We ran r²SCAN+rVV10 on Ga2Te2Se [Cc] and found that its bulk modulus B0 is 34 GPa. Measurements on Ga2Te2Se (defect zincblende, semi-periodic 2D vacancy structures, F-43m) find a bulk modulus of 40.5 GPa (powder, 300 K, high-pressure X-ray diffraction in diamond anvil cell).

When Ir5Zr [Cmmm] is calculated with r2SCAN, the elastic tensor component C11 is 497 GPa, the elastic tensor component C12 is 222 GPa, the elastic tensor component C13 is 220 GPa, the elastic tensor component C22 is 478 GPa, the elastic tensor component C23 is 213 GPa and the elastic tensor component C33 is 500 GPa.

When F-43m CuBr(111)B on P63mc ZnS(0001)A [4H polytype], fit 2 is calculated with r²SCAN+rVV10, the interface separation energy is 1.35 J m⁻², the shortest distance across the interface is 2.16 Å and the interface dipole potential step ΔV is 0.296 eV.

We ran r2SCAN on InAuY2 [P4/mmm] and found that its elastic tensor component C11 is 108 GPa, its elastic tensor component C12 is 52.5 GPa, its elastic tensor component C13 is 60.7 GPa, its elastic tensor component C33 is 106 GPa, its elastic tensor component C44 is 41.6 GPa and its elastic tensor component C66 is 40.3 GPa.

When TiCs2S3 [Cmcm] is calculated with r2SCAN, the ΔE_rxn for S(s) loss is 2.01 eV per S atom and the mass fraction released as S in the first step is 2.8 %.

We ran r²SCAN+rVV10 on RhSbTe4 [P2/m] and found that its elastic tensor component C11 is 47.9 GPa, its elastic tensor component C12 is 36.0 GPa, its elastic tensor component C13 is 47.7 GPa, its elastic tensor component C22 is 115 GPa, its elastic tensor component C23 is 35.8 GPa and its elastic tensor component C33 is 109 GPa.

We ran r2SCAN on the (311) surface of gamma-Si3N4 [Fd-3m] (remark: may be polar) and found that its surface energy σ is 3.17 J m⁻². When Si3N4 (phase not stated) is measured, the mean surface energy is 1.8 J/m² (clean powder surface).

When PdUAs2 [P4/nmm] is calculated with HISS, the net spin moment is 0.43 Bohr magnetons per atom.

We ran r²SCAN+rVV10 on C12H12Br2CdN2 [C2/c] and found that its electron band mass is 9.40 m_e.

We ran r²SCAN and r²SCAN+rVV10 on BaBS3 [P1] (remark: signs depend on the cell's orientation) and found that its Pockels coefficient r13 is -1.06 pm/V, its Pockels coefficient r61 is -0.99 pm/V, its Pockels coefficient r23 is 0.98 pm/V, its Pockels coefficient r32 is -0.87 pm/V, its Pockels coefficient r63 is 0.83 pm/V and its Pockels coefficient r51 is -0.64 pm/V.

We ran r2SCAN on PtRuY2C [P4/mmm] and found that its per-atom electron population of the occupied C(2p) states is 3.2 and its occupied C 2p band center relative to the Fermi level is -3.54 eV.

When InAuS2 [P42/m] is calculated with MN15-L, the theoretical band gap is 3.09 eV.

We ran r²SCAN+rVV10 on ScSbS3 [R3m] and found that its average volume per atom is 22.7 Å³/atom.

We ran r2SCAN on Pb3S2Se [P-3m1] and found that its lowest optical-branch frequency at the BZ center (negative for an imaginary mode) is 32.23 cm^-1.

When VAlF6 [R-3] is calculated with r²SCAN+U, the energy above the hull (EAH) is 5 meV per atom and the mass per unit volume is 3.43 g/cm³.

When W4VN5 [P-6m2] is calculated with PBEsol, the D(E) averaged from about 0.2 eV below to about 0.2 eV above EF is 0.442 states/eV per atom, the G_VRH is 194.8 GPa, the polycrystalline Young's modulus (Hill) is 501.8 GPa, the single-crystal elastic constant C11 is 674.8 GPa, the single-crystal elastic constant C12 is 214.7 GPa and the single-crystal elastic constant C13 is 249.9 GPa.

When GaAu7Ag4 [P-1] is calculated with r2SCAN, the average volume per atom is 18.5 Å³/atom.

When the (011) surface of BaTeS3 [Pnma] (ending in half a plane of Te over S) is calculated with r²SCAN+rVV10, the displacement of surface tellurium atoms away from the middle of the slab is -0.20 Å.

We ran r²SCAN+U on CrCu2O4 [I41/amd] and found that its energy above the hull (EAH) is 97 meV per atom and its mass per unit volume is 5.45 g/cm³.

We ran r²SCAN with HSE06 band edges on Cl on O's site in Ba3(AsO4)2 [R-3m] (site 6c at 0 0 0.33, in the growth that favours it most) (remark: further charges may be stable) and found that its formation energy in the 0 charge state with the Fermi level at the valence band maximum is 2.88 eV and its formation energy in the -1 charge state with the Fermi level at the valence band maximum is 6.41 eV.

We ran r²SCAN and r²SCAN+rVV10 on BeHgTe2 [I-42d] (remark: signs depend on the cell's orientation) and found that its bare electronic contribution to r63 is -3.93 pm/V and its bare electronic contribution to r41 is -4.38 pm/V.

When CdSi2O5 [Pbam] is calculated with r2SCAN, the shear modulus is 110 GPa and the elastic modulus is 284 GPa.

When the (131) surface of Mn5B6 [Cmmm] (ending in B over Mn2B2) is calculated with r2SCAN, the displacement of surface boron atoms away from the middle of the slab is -0.06 Å.

We ran a learned potential, quasi-harmonic to first order, on a structure that the potential relaxed and DFT didn't on TaNbN2 [P-6m2] and found that its orientationally averaged coefficient of linear thermal expansion α at 300 K from a machine-learned interatomic potential is 4.2 ×10⁻⁶ K⁻¹, its mean αL (ML potential, 300–1000 K) is 5.3 ×10⁻⁶ K⁻¹, its mean Grüneisen constant at 300 K using a machine-learned force field is 1.52, its constant-volume temperature derivative of pressure at 300 K from a machine-learned force field is 4.31 MPa/K, its MLIP-predicted coefficient of thermal expansion αa at 300 K is 4.5 ×10⁻⁶ K⁻¹ and its αb (300 K, MLIP) is 4.5 ×10⁻⁶ K⁻¹.

When Zn_Ba in BaZn2As2O8 [P21/c] (defect formation energy minimized over growth conditions) is calculated with r²SCAN with HSE06 band edges, the defect formation enthalpy with the Fermi energy at midgap is 1.44 eV.

When Nb on Zr's site next to Sr on Zr's site in monoclinic ZrO2 [P21/c] is calculated with HSE06 (remark: the host may rearrange around Nb_Zr–Sr_Zr(+1)), the total spin moment for q = +1 is 0 μB.

When SrHf0.25Sn0.75O3/BaTiO3 on BaTiO3(001) is calculated with a dielectric-dependent hybrid with spin–orbit coupling, the valence band offset (SrHf0.25Sn0.75O3 relative to BaTiO3) is -0.959 eV, the theoretical bandgap of SrHf0.25Sn0.75O3 is 5.518 eV and the theoretical bandgap of BaTiO3 is 3.187 eV.

When Bi2La6Te3S [C2/m] is calculated with r²SCAN+rVV10, the main component Vzz of the EFG tensor at Bi is 4.06 ×10²¹ V/m², the Bi-site field-gradient asymmetry parameter is 0.26, the absolute value of eQV_zz/h at the bismuth nucleus is 41.5 MHz, the highest Bi NQR frequency is 6.87 MHz, the main component Vzz of the EFG tensor at S is -1.50 ×10²¹ V/m² and the S-site field-gradient asymmetry parameter is 0.12.

We ran r2SCAN on Bi4Ni4Zr2Hf [I-42m] (remark: signs depend on the cell's orientation) and found that its piezoelectric modulus d14 is -2.6 pC/N and its piezoelectric modulus d36 is -2.1 pC/N.

We ran r²SCAN with spin–orbit coupling on FeClF6 [P21] and found that its magneto-crystalline anisotropy energy E_MCA is 0.012 meV per magnetic atom.

We ran HSE06 on Si_Al in a-Al–N (50 at.% Al and 50 at.% N) (remark: this method failed its lab check in oxides; a learned potential made the glass) and found that its standard deviation over sites of the 0/-1 transition level above the valence band edge is 0.39 eV and its standard deviation over sites of the +1/-1 transition level above the valence band edge is 0.21 eV.

We ran r2SCAN on the (110) facet of Al2PdPtBa [Cmme] (4.5 Å slab) and found that its workfunction is 2.43 eV.